Computed values

1. BaCu2Zn3 (Cmcm): r2SCAN meta-GGA bandwidth of hyperbolic dispersion 0.00 eV, average interband ε₂ between 800 and 2500 nm 51
2. Rb2Ba3Cu2Sb2S10 (C2/m, no. 12), at a temperature of 300 K: r2SCAN+rVV10 lattice contribution to the thermal conductivity parallel to a 0.60 W/m·K, phonon thermal conductivity along b 0.66 W/m·K, phonon thermal conductivity parallel to c 0.61 W/m·K
3. aluminum(001)/B-terminated titanium diboride (0001): r2SCAN+rVV10 ideal work of separation (W_sep) 3.69 J m⁻², work of adhesion (capped at twice the metal surface energy) 2.39 J m⁻², contact angle 0 degrees, equilibrium interfacial distance d_0 1.89 Å
4. L12 ScIr3 (Pm-3m): DFT-LDA volume per atom 14 Å3/atom
5. Y4SiAsTe2 (P2/m, no. 10): r2SCAN+rVV10 mean Y Bader volume 16.4 Å³, mean Si Bader volume 35.1 Å³, mean As Bader volume 34.4 Å³, mean Te Bader volume 40.2 Å³
6. AgMoBrCl6 (P1, no. 1): r2SCAN+rVV10 shifted to the HSE06 gap n_∞ 3.30, high-frequency dielectric constant ε_∞ 10.9, long-wavelength refractive-index anisotropy 0.776, birefringence value (Δn) at λ = 589 nm 2.379, photon energy at which the direct absorption coefficient reaches 1 μm⁻¹ 0.90 eV
7. CaNi4Sn2 (I4/mcm), (101) surface, ending in Ni over Sn: r2SCAN meta-GGA work function Φ 4.0 eV
8. intermetallic CaPtZn (P63/mmc, no. 194): r2SCAN meta-GGA magnitude of the Zn quadrupole coupling constant 28.5 MHz, highest zero-field quadrupole resonance frequency of the Zn nuclei 8.54 MHz
9. CeRuPO (P4/nmm, no. 129): r2SCAN meta-GGA net magnetization 0.13 T, spin polarization ratio at the Fermi level 74 %; vs experimental value: saturation moment per atom 0.1075 μB (tetragonal ZrCuSiAs type, single crystal, along c, 2 K, SQUID magnetization)
10. BiSbTe3 (P2/m, no. 10), Te 3d5/2 photoelectron line: HSE06 hybrid DFT E_B measured from E_VBM 569.22 eV
11. yttrium selenide fluoride (P63/mmc, no. 194): HSE06 hybrid DFT calculated direct band gap 2.727 eV
12. CuPdBr6 (C2/m): r2SCAN+rVV10 ΔE_hull 33 meV atom⁻¹, cohesive energy per atom 2.48 eV per atom, D_calc 4.96 g/cm³
13. Sc2O2Se (P63/mmc, no. 194), at a temperature of 300 K: r2SCAN meta-GGA ω at 50% κ_ph accumulation (100 nm grains) 129 cm⁻¹, ω at 90% κ_ph accumulation (100 nm grains) 259 cm⁻¹
14. nickel aluminum silicide Ni12Al3Si (P4/mmm, no. 123): r2SCAN+SOC magnetic polarization J (spin only) 0.21 T
15. indium tin sulfide In2SnS4 (Cmcm, no. 63): r2SCAN meta-GGA ΔE_hull 50 meV atom⁻¹, cohesive energy per atom 3.48 eV per atom, D_calc 5.08 g/cm³, E_form (SOC) -0.633 eV per atom; vs experimental value: In11Sn5.5S22 (alloy): density 4.98 g/cm³ (single crystal, experimental density)
16. LaNiTeO6 (C2, no. 5), at a temperature of 300 K: r2SCAN+U median mean free path of heat carriers 26 nm, median velocity of the phonons responsible for heat conduction 3.0 km s⁻¹, median lifetime of heat-carrying phonons 8.4 ps
17. cadmium mercury sulfide CdHg3S4 (R3m, no. 160), uniaxial strain ∥ [1-100]: +2.4%: r2SCAN meta-GGA cell parameter a 4.255 Å, c 40.76 Å, D_calc 6.692 g/cm³, mean distance to the closest neighbouring atom 2.565 Å, d_min(Hg–first shell) 2.570 Å, distance from mercury to the furthest atom in its first coordination sphere 2.580 Å
18. zirconium titanium arsenide ZrTiAs (Pnma, no. 62), (210)-oriented surface: r2SCAN+rVV10 work function Φ 3.7 eV
19. cubic cobalt(110)/tetragonal cadmium tin arsenide (110): r2SCAN+rVV10 (remark: this method failed a lab check: work of separation) separation work 2.56 J m⁻²
20. intermetallic Ti5VCo4 (P4/mmm, no. 123): r2SCAN meta-GGA reflectance dip wavelength 630 nm, R at the reflectance dip 49 %
21. monoclinic KPb2Br5: r2SCAN shifted to the HSE06 gap+SOC refractive index n_b at 589 nm 2.36, refractive index at 589 nm for light polarized at 44° to a 2.37, refractive index at 589 nm at 44° to the c axis 2.39; vs experimental value: refractive index 2.247 (monoclinic, at 630 nm, greatest principal value)
22. strontium zirconium fluoride Sr5Zr3F22 (P21212, no. 18), (011)-oriented surface, top layer F, then 2 F, F and F: r2SCAN meta-GGA surface energy 0.5 J m⁻²
23. sodium lithium copper bromide Na2LiCuBr5 (Cmc21, no. 36): r2SCAN+U+rVV10 closest Cu–Br contact distance 2.44 Å, closest Li–Br contact distance 2.46 Å, closest Na–Br contact distance 2.92 Å
24. ScRuGa2 (P21/m): r2SCAN meta-GGA Im ε_inter at ħω = 3 eV 16, Im ε_inter at ħω = 5 eV 9.1